Formula  Space group  Functional  Remark  V/N [Å3/atom]  experiment
cubic Sc2CoPd  #225  r2SCAN  -  17  -
orthorhombic Cu2NiSn  #59  r2SCAN  -  13  Cu2NiSn (Fm-3m): volume 13.26 Å³/atom (diffraction)
monoclinic Rb2AgPa2Se6  #12  r2SCAN+rVV10  -  32  -
KAl3SnP4  R3m  r2SCAN+rVV10  -  23  -
pyrite-type SiN2  -  r2SCAN  -  7  -
Al7P2AsSb4  R3m  PBEsol  -  26  -
YAB (YAB)  #155  rev-vdW-DF2  -  9  volume 9.02 Å³/atom (diffraction)
CuAg2Zn3  C2/m  r2SCAN  -  15  -
rhombohedral In4SSe3Te2  #160  rVV10  -  28  -
trigonal H2As2ZrO6  #164  r2SCAN+D3(BJ)  -  13  -
hexagonal calcium metaborate (CaB2O4)  #192  r2SCAN  -  27  CaB2O4 (Pccn): volume 10.35 Å³/atom (diffraction)
tetragonal YAgF4  #123  WC  -  14  -
orthorhombic Ge3SeTe2  #71  r2SCAN  -  25  -
monoclinic Hf2SnPbO8  #5  MACE-MPA-0 (machine-learned potential)  doubtful  12  -
NdMg3  Fm-3m  r2SCAN  -  25  volume 25.23 Å³/atom (diffraction)
orthorhombic BaSbAs  #38  PBEsol  -  31  -